{"compound": "FLuO3Se", "space_group": "P2_1/m, #11", "system": "point defect N_O, crystallographic site 2e, x/a = 0.08, y/b = 0.25, z/c = 0.47", "method": "DFT-HSE06", "(+1/0) charge transition level above the VBM [eV]": 2.07, "donor ionization energy (+1/0) [eV]": 3.34, "acceptor ionization energy (0/-1) [eV]": 2.49, "(0/-1) charge transition level below the CBM [eV]": 2.92}
{"compound": "C15H19AgBrN3O", "space_group": "P-1", "method": "r2SCAN+rVV10", "electron DOS mass m_de [m_0]": 5.2, "effective density of states at the conduction band edge at 300 K [cm^-3]": 3e+20, "ΔE to next CB [eV]": 0.02, "effective hole mass [m_0]": 7.8, "density of states effective mass of holes [m_0]": 5.8, "effective density of states at the valence band edge at 300 K [cm^-3]": 3.5e+20}
{"compound": "CuSnIrS4", "space_group": "Imma", "method": "DFT-r2SCAN", "average Bader volume of Cu [Å3]": 15.0, "average Bader volume of Sn [Å3]": 14.4, "average Bader volume of Ir [Å3]": 15.7, "average Bader volume of S [Å3]": 21.6}
{"compound": "yttrium platinum antimonide (Y5PtSb2)", "space_group": "Pnma, #62", "method": "r2SCAN+rVV10", "logarithmic volume derivative of the magnetic moment": 1.56, "hydrostatic bulk modulus [GPa]": 67.9}
{"compound": "LiAlH4", "space_group": "Pnma", "method": "DFT-r2SCAN", "average energy required to remove all H2 [eV per molecule]": 0.49, "theoretical gravimetric H2 release capacity [%]": 10.62}
{"compound": "Sc4Zn3Ge", "space_group": "R-3m", "method": "DFT-r2SCAN", "mean Bader charge on scandium atoms [e]": 1.42, "mean Bader charge on zinc atoms [e]": -1.25, "mean Bader charge on germanium atoms [e]": -1.92}
{"compound": "TaIr3/CdTe(001) Schottky junction", "method": "r2SCAN with HSE06 band edges", "remark": "this method failed its lab check", "n-type Schottky barrier height [eV]": 0.59, "p-type Schottky barrier height [eV]": 0.65}
{"compound": "barium yttrium copper selenide (BaYCuSe3)", "space_group": "Cmcm, #63", "system": "p-type carriers", "method": "r2SCAN + SOC", "remark": "The undoped crystal's own electrons and holes change the coefficient by 10 μV/K or more up to 10¹⁸ per cm³ at 900 K, and the second set's often at heavier doping and lower temperature too. Those values hang on the gap, and on giving electrons and holes the same relaxation time. r2SCAN usually makes a gap too narrow. HSE06 gives these bands a gap of 1.68 eV", "peak τ-scaled power factor σS²/τ at 300 K [×10¹⁰ W/(m K² s)]": 5.0, "peak τ-scaled power factor σS²/τ at 600 K [×10¹⁰ W/(m K² s)]": 15, "peak τ-scaled power factor σS²/τ at 900 K [×10¹⁰ W/(m K² s)]": 25}
{"compound": "P6_3/mmc NiSb(10-11) contact to P4/nmm AgLaOS(102)", "method": "r2SCAN+rVV10 with HSE06 band edges", "remark": "this method failed a lab check: a barrier's change between two metals on one substrate", "n-type Schottky barrier height [eV]": 0.550, "p-type Schottky barrier height [eV]": 1.84}
{"compound": "hafnium rhodium silicide (Hf15RhSi16)", "space_group": "Cm, #8", "method": "DFT-r2SCAN", "B_0 [GPa]": 150}
{"compound": "Mn3Ga4 intermetallic", "space_group": "C2/m, #12", "method": "DFT-r2SCAN", "theoretical energy band gap [eV]": 0.00}
{"compound": "gadolinium yttrium bromide (GdYBr3)", "space_group": "C2/m, #12", "method": "r2SCAN+rVV10", "E_hull [meV atom⁻¹]": 25, "energy of cohesion [eV per atom]": 4.36, "mass density [g/cm³]": 5.39}
{"compound": "scandium indium nitride (Sc6In2N)", "space_group": "Fm-3m, #225", "method": "TM", "formation energy [eV per atom]": -0.78}
{"compound": "F5ORb2V", "space_group": "I4mm, #107", "method": "DFT-r2SCAN", "bandgap pressure coefficient α_P [meV/GPa]": 7.7, "theoretical derivative of the band gap with respect to ln V [eV]": -0.15, "theoretical direct-gap volume deformation potential a_V [eV]": -0.24, "hydrostatic bulk modulus [GPa]": 19.9}
{"compound": "amorphous (In2O3)0.387(Al2O3)0.294(SnO2)0.185(ZnO)0.134", "method": "r2SCAN+rVV10", "remark": "a learned potential made the glass", "ρ [g/cm³]": 5.60}
{"compound": "LiTlF4", "space_group": "I41/a", "method": "r2SCAN shifted to the HSE06 gap", "n_o(589 nm)": 1.63, "real part of the refractive index for E ∥ c at 589 nm": 1.67}
{"compound": "As2HfO7", "space_group": "P2_1/c, #14", "system": "point defect Va_O, crystallographic site 4e, x/a = 0.46, y/b = 0.07, z/c = 0.36", "method": "r2SCAN with HSE06 band edges", "remark": "further charges may be stable", "(+2/0) charge transition level above the VBM [eV]": 2.08, "(+2/0) charge transition level below the CBM [eV]": 4.16}
{"compound": "ErGa", "space_group": "Cmcm", "method": "DFT-r2SCAN", "ε″ (interband, 0.5 eV)": 28, "ε″ (interband, 0.75 eV)": 28, "ε″ (interband, 1 eV)": 25, "ε″ (interband, 1.25 eV)": 19, "ε″ (interband, 1.5 eV)": 19, "ε″ (interband, 2 eV)": 15}
{"compound": "Mn3Co4Ge", "space_group": "I4/mmm", "system": "double counting: fixed, kelvin: 600", "method": "r2SCAN+DMFT at 600 K with a fixed double counting, paramagnetic", "DMFT-calculated electronic gap of the paramagnet [eV]": 0.0, "maximum persistent local magnetic moment along one axis in the paramagnetic state (DMFT) [μB]": 3.31, "largest DMFT instantaneous local moment m_inst along the spin quantisation axis [μB]": 3.52}
{"compound": "hafnium titanium vanadium oxide (Hf2TiVO8)", "space_group": "Imm2, #44", "method": "DFT (LDA)", "atomic volume [Å³ per atom]": 10.9}
{"compound": "chromium oxide (Cr16O23)", "space_group": "C2, #5", "method": "r2SCAN+U", "largest atom-resolved magnetic moment [μB]": 2.51, "μ_0M_s [T]": 0.00, "E(lowest non-FM order) − E(FM) [meV per magnetic atom]": -61}
{"compound": "CaAg4Zn2 intermetallic", "space_group": "I4/mmm, #139", "method": "MACE-MPA-0 (machine-learned potential)", "Voigt–Reuss–Hill shear modulus [GPa]": 19.01, "Young's modulus (Voigt–Reuss–Hill average) [GPa]": 51.65, "c11 [GPa]": 81.46, "c12 [GPa]": 59.49, "c13 [GPa]": 34.83, "c33 [GPa]": 126.6}
{"compound": "β-O4SnW", "experimental value": "O4SnW (Pnna): volume = 13.65 Å³/atom (diffraction)", "method": "r2SCAN+U", "atomic volume [Å³ per atom]": 16.7}
{"compound": "K2NaScBi2 intermetallic", "space_group": "Ibam, #72", "method": "r2SCAN+rVV10", "conduction-band effective mass along c [m_0]": 1.0, "electron m* (∥ b) [m_0]": 3.0, "effective electron mass in the a direction [m_0]": 3.9}